First-principles data

1. MgGa₂Se₄ (magnesium gallium selenide) (R-3m, #166): HSE06+D3 V/N 23.1 Å3/atom
2. Cu₂ZnGa₂Te₅ (copper zinc gallium telluride) (C2, #5): r2SCAN meta-GGA V/N 27.6 Å3/atom
3. NaLi₃Sr₄As₄ (sodium lithium strontium arsenide) (P6₃mc, #186): r2SCAN+rVV10 V/N 24.1 Å3/atom
4. CsAgF₅ (cesium silver fluoride) (P2₁, #4): r2SCAN+rVV10 V/N 17.4 Å3/atom
5. Mg₅GeSb₂ (R-3m, #166): r2SCAN meta-GGA V/N 24.4 Å3/atom
6. TlTaS₃ (thallium tantalum sulfide) (Pnma, #62): r2SCAN+rVV10 V/N 25.7 Å3/atom [measured: volume = 22.97 Å³/atom (diffraction)]
7. BaPa₂O₆ (barium protactinium oxide) (P6₃/mcm, #193): r2SCAN meta-GGA V/N 18.9 Å3/atom
8. DySCl (Pmmn, #59): r2SCAN+rVV10 V/N 26.3 Å3/atom
9. MgCu₂S₂ (magnesium copper sulfide) (I4/mmm, #139): PET-OMat-S (machine-learned potential) V/N 15.8 Å3/atom
10. Rb₂TiTeS₂ (Cmcm, #63): HSEsol V/N 30.1 Å3/atom
11. PtIn2 (Fm-3m): WC V/N 21.7 Å3/atom [measured: volume = 21.48 Å³/atom (diffraction)]
12. NaCsGeF₆ (F-43m, #216): DFT (PBEsol) V/N 17.0 Å3/atom